Computed values

Crystal & Symmetry & System & Theory & Result & experiment \\
\hline
wurtzite zinc sulphide & #186 & under an applied pressure of 2.5 GPa & LDA & conduction-band effective mass 0.18 m₀ & ZnS (P63mc) at ambient pressure: electron mass = 0.28 m_e (experimental value quoted from Madelung's 1992 compilation) \\
RuP4 & P41212 & - & r2SCAN+rVV10 & net magnetization 0.00 μ_B/atom & - \\